Simulation summary

compound, space group, theory, S_vib(50 K) [J/(mol K)], S_vib(100 K) [J/(mol K)], S_vib(200 K) [J/(mol K)], S_vib(298 K) [J/(mol K)], S_vib(600 K) [J/(mol K)], S_vib(1000 K) [J/(mol K)], measured
tetragonal calcium hydride iodide (CaHI), "P4/nmm, No. 129", r2SCAN+rVV10, 13.5, 34.8, 64.8, 85.2, 127.5, 162.9, -
OsGa3, P42/mnm, r2SCAN, 13.6, 46.4, 100.0, 136.4, 203.6, 254.0, -
L12 Pd₃V, -, r2SCAN, 12.4, 46.8, 102.8, 140.0, 208.0, 258.4, -
In2(N2H6)F8·2H2O, P-1, r2SCAN+rVV10, 34, 106, 250, 367, 629, 864, -
orthorhombic B₃Ba₅FO₉, "Pnma, No. 62", r2SCAN, 52, 153, 320, 445, 700, 913, -
tetragonal B₂Ti₃, "P4/mbm, No. 127", r2SCAN, 1.5, 14.0, 52.5, 88.0, 164.0, 225.0, -
Mg2HgTe3, Cc, r2SCAN+rVV10, 58.2, 118.8, 204.0, 259.8, 361.8, 437.4, -
triclinic Cr₂MoO₆Si, "P1, No. 1", r2SCAN+U, 4, 24, 84, 145, 289, 408, -
tetragonal Nb₄O₆Sr, "P4/mmm, No. 123", r2SCAN, 16, 63, 160, 240, 409, 544, -
tetragonal Co₂Ge₂Y, "I4/mmm, No. 139", r2SCAN, 10.5, 44.5, 107.0, 151.0, 235.0, 298.0, -
half-Heusler BiNiTm, -, r2SCAN, 15.0, 45.9, 90.6, 119.1, 170.4, 208.5, -
hexagonal tungsten diselenide (WSe₂), "P6₃mc, No. 186", r2SCAN+rVV10, 8.1, 27.6, 64.8, 91.5, 141.6, 179.4, "WSe2 (P63/mmc): standard entropy 103.2 J/(mol K) (298 K, from 1460-1600 K data, uncertainty 33, vapour pressure)"
monoclinic CaNiO₆Ru, "C2, No. 5", r2SCAN+U, 9.9, 38.7, 103.5, 162.9, 296.1, 405.0, -
monoclinic DyNaNiO₆W, "P2₁, No. 4", r2SCAN+U, 13, 50, 133, 203, 354, 475, -
BaSr3Te4, Pm-3m, r2SCAN+rVV10, 68.0, 169.6, 296.8, 374.4, 512.8, 614.4, -
NiRh2S4, Fd-3m, r2SCAN, 10.5, 44.8, 119.0, 177.1, 291.9, 379.4, -
tetragonal Hf₂La₂O₅Te₂, "I4/mmm, No. 139", r2SCAN+rVV10, 34, 103, 224, 314, 488, 625, -
rhombohedral Ga₂Se₆Zn₃, "R3, No. 146", r2SCAN, 53, 147, 297, 397, 584, 723, -
rhombohedral hafnium disulfide (HfS₂), "R3̄m, No. 166", r2SCAN+rVV10, 11.1, 29.1, 63.6, 89.1, 138.6, 176.1, -
monoclinic CaCuTe₃Y, "P2₁/m, No. 11", r2SCAN+rVV10, 40.2, 106.8, 197.4, 254.4, 357.6, 433.8, -
cubic Cl₈Na₆Sn, "Fm3̄m, No. 225", r2SCAN+rVV10, 64, 202, 417, 558, 813, 1004, -
tetragonal F₆FeNiZn, "P4₂nm, No. 102", r2SCAN+U, 12.6, 52.2, 141.3, 212.4, 356.4, 468.0, -
TaMnP, Pnma, r2SCAN, 5.1, 21.3, 53.4, 78.3, 126.9, 164.4, -
trigonal NOPTh₂, "P3m1, No. 156", r2SCAN, 11.5, 39.0, 91.0, 131.5, 211.5, 273.5, -
NZP-type CsHf₂O₁₂P₃, -, r2SCAN, 36, 104, 236, 344, 587, 796, -
rhombohedral NdO₂Rb, "R3̄m, No. 166", r2SCAN, 14.0, 40.4, 86.0, 119.6, 185.2, 235.2, -
monoclinic ordered Hf₀.₅Ti₀.₅S₂, "C2/m, No. 12", r2SCAN+rVV10, 9.0, 25.8, 59.4, 84.9, 134.1, 171.6, -
rhombohedral nickel bromide (NiBr₂), "R3̄m, No. 166", r2SCAN+U+rVV10, 12.9, 40.8, 83.7, 111.6, 162.9, 200.7, "standard entropy 122.4 J/(mol K) (298.15 K, adiabatic calorimetry)"
orthorhombic GePtS, "Pca2₁, No. 29", r2SCAN, 5.4, 22.2, 56.1, 81.6, 130.8, 168.6, -
AgAlSnTe4, I-4, r2SCAN+rVV10, 64.4, 140.0, 241.5, 306.6, 425.6, 514.5, -
triclinic tungsten(III) chloride (WCl₃), "P1, No. 1", r2SCAN+U+rVV10, 16.8, 44.8, 93.6, 128.4, 194.8, 244.8, -
trigonal ClI₂Rb₃, "P3̄m1, No. 164", r2SCAN+rVV10, 81.0, 166.2, 264.0, 322.8, 427.2, 503.4, -